HSE06+D3 run on N (space group C2221) (remark: doubtful: two programs disagree under rev-vdW-DF2) finished: unit cell dimension a = 4.142 Å, lattice parameter c = 6.565 Å
HSE06 run on Ag3IrCl6F2 (space group C2/m) finished: calculated single-spin-channel band gap = 3.43 eV
r2SCAN+rVV10 run on InSbTe3 (space group P21/m) finished: G = 15.2 GPa, Young modulus = 39.1 GPa, Poisson's ratio (μ) = 0.28, mass per unit volume = 6.36 g/cm3, bulk modulus under hydrostatic loading = 28.5 GPa, universal anisotropy index (5G_V/GR + KV/KR − 6) = 0.59
rev-vdW-DF2 run on ZrSeHI, two-dimensional structure, two layers, parallel, Se over H finished: bilayer binding energy = 0.288 J/m²
r²SCAN run on LiSbO3 (space group Pnna) finished: lattice vibrational free energy at 50 K = 74 meV atom⁻¹, lattice vibrational free energy at 100 K = 73 meV atom⁻¹, lattice vibrational free energy at 200 K = 66 meV atom⁻¹, lattice vibrational free energy at 298 K = 53 meV atom⁻¹, lattice vibrational free energy at 600 K = -23 meV atom⁻¹, lattice vibrational free energy at 1000 K = -178 meV atom⁻¹
r²SCAN run on LaZn5 (space group Cmmm) finished: CIE 1976 lightness = 88, a* = -1, b* = 3, chroma in the CIE L*a*b* colour space = 3
r2SCAN+U+rVV10 run on Mn3WO6 (space group R-3) finished: atomic volume = 11.9 Å^3/atom [measured: volume 11.96 Å³/atom (diffraction)]
r2SCAN+rVV10 run on Sc2S3 (space group P-3m1) (remark: without LO-TO splitting) finished: top zone-centre optical mode = 370 cm^-1
PET-OMAD-S (machine-learned potential) run on Rb2LuGaBr6 (space group R-3) finished: lowest zone-center optical phonon frequency (negative if imaginary) = 24.28 cm^-1
r²SCAN run on K3AgMo2O8 (space group P-3m1) finished: avg. Bader vol. (K) = 19.7 Å3, avg. Bader vol. (Ag) = 18.3 Å3, avg. Bader vol. (Mo) = 11.1 Å3, avg. Bader vol. (O) = 17.6 Å3
r2SCAN+rVV10, for the best-conducting or the mean polarisation run on rhombohedral Cu9S5 finished: lowest plasmon energy for the electric field along the most conductive direction or averaged over directions = 1.07 eV
r²SCAN run on non-crystalline aluminum zirconium strontium oxide (Zr/(Al+Zr+Sr) = 0.28, Sr/(Al+Zr+Sr) = 0.21) (remark: a learned potential made the glass) finished: static relative permittivity εr = 12.209
r²SCAN run on Cs3Au2 (space group Pnma) finished: atomic volume = 48.5 Å^3/atom
r²SCAN run on NiPd2Sb4 (space group C2/m) finished: elastic constant C11 = 170 GPa, elastic constant C12 = 62.1 GPa, elastic constant C13 = 58.0 GPa, elastic constant C22 = 141 GPa, elastic constant C23 = 76.4 GPa, elastic constant C33 = 140 GPa
HSE06 run on TbTeBr (space group Pmmn) (remark: 4f levels left out) finished: calculated energy gap = 1.89 eV
r2SCAN with HSE06 band edges run on RbYO2 (space group R-3m), zirconium dopant on an yttrium site (ZrY) (remark: further charges may be stable) finished: donor level (+1/0) above Ev = 4.60 eV, donor level (+1/0) below Ec = 0.56 eV
r2SCAN+rVV10 run on CsCe2Se6 (space group Immm) finished: electronic density of states at the Fermi level N(EF) = 0.57 per eV per atom
r²SCAN run on YbPdTl (space group P-62m) finished: 400–700 nm absorption cross section per volume of a sphere in water in the small-particle limit = 23 μm²/μm³, 700–1350 nm absorption cross section per volume of a sphere in water in the small-particle limit = 4.6 μm²/μm³
r2SCAN+rVV10 run on Cs3YTh2Te6 (space group C2/m) finished: Y-site Vzz = -0.67 ×10²¹ V/m², quadrupole asymmetry parameter for yttrium = 0.06
r²SCAN run on Pd5Cu7 (space group C2/m) finished: electron occupation of the 4d subshell per palladium atom = 9.5, occupied Pd 4d band center relative to the Fermi level = -2.75 eV, electron occupation of the 3d subshell per copper atom = 9.8, occupied Cu 3d band center relative to the Fermi level = -2.38 eV
spin-polarised G₀W₀@r2SCAN (with r2SCAN+U's spin-orbit coupling added) run on T′-La2CuO4 (space group I4/mmm), start: r²SCAN finished: G0W0 quasiparticle band gap including spin-orbit coupling (r2SCAN starting point) = 1.64 eV, energy separation between spin-up and spin-down conduction band minima from single-shot GW on r2SCAN with SOC = 0.00 eV, energy of the lowest unoccupied d level above the conduction band minimum (G0W0 on r2SCAN, with SOC) = 0.00 eV
r²SCAN run on zircon-type LaVO4, at 600 K finished: frequency below which phonons contribute 50% of κL = 60 cm^-1, frequency below which phonons contribute 90% of κL = 172 cm^-1
r2SCAN+rVV10 run on NaNdSe2 (space group R-3m), at 300 K finished: median vg (heat carriers, highest-κ direction) = 1.5 km/s, median τph (heat carriers, highest-κ direction) = 11 ps
r2SCAN's bands fitted to HSE06's (with spin-orbit coupling) run on AgCu2Sc3Se6 (space group C2/m) finished: HSE06 band gap of the underlying bands, including spin–orbit coupling = 1.62 eV
PBEsol run on PdNi3Si4 (space group Amm2), -1% biaxial strain in the (100) plane finished: atomic volume = 11.9 Å^3/atom
MVS run on Ta5Pt (space group Cmmm) finished: electronic density of states near the Fermi level (within about 0.2 eV) = 0.746 states/eV per atom
r2SCAN+U shifted to the HSE06 gap run on InGeMoO6 (space group P42nm) finished: static refractive index n(0) = 2.31, high-frequency dielectric constant = 5.34, optical constant n at 589 nm = 2.46, Δn(λ → ∞) = 0.068, birefringence at 589 nm = 0.062, direct absorption onset at α = 1 μm⁻¹ = 2.69 eV
r2SCAN+U run on FeV(PO4)2 (space group P21/m) finished: G = 54.0 GPa, Young modulus = 127 GPa, Poisson's ratio (μ) = 0.17, mass per unit volume = 3.54 g/cm3, bulk modulus under hydrostatic loading = 62.9 GPa, universal anisotropy index (5G_V/GR + KV/KR − 6) = 0.35
r2SCAN+U run on Sr2YMoO6 (space group P21/c) (remark: without LO-TO splitting) finished: top zone-centre optical mode = 779 cm^-1
r2SCAN with HSE06 band edges run on AgHg2AlS4 (space group I-42m), vacancy on the aluminum sublattice (VAl), in the growth that favours it most (remark: further charges may be stable) finished: E_form at the VBM (q = -3) = 5.55 eV
r²SCAN run on Cs2SnF6 (space group P-3m1) finished: per-axis rms displacement of Cs atoms from equilibrium at 0 K = 0.048 Å, per-axis rms displacement of Sn atoms from equilibrium at 0 K = 0.040 Å, per-axis rms displacement of F atoms from equilibrium at 0 K = 0.074 Å
r2SCAN+rVV10 shifted to the HSE06 gap run on Rb2CeBr4F2 (space group C2/m) finished: calculated absorption onset energy minus bandgap = 0.23 eV, direct absorption onset at α = 10 μm⁻¹ = 2.96 eV, direct absorption coefficient at 589 nm = 0.00 per μm, ideal solar cell efficiency η (thickness L = 0.5 μm, direct absorption) = 10.0 %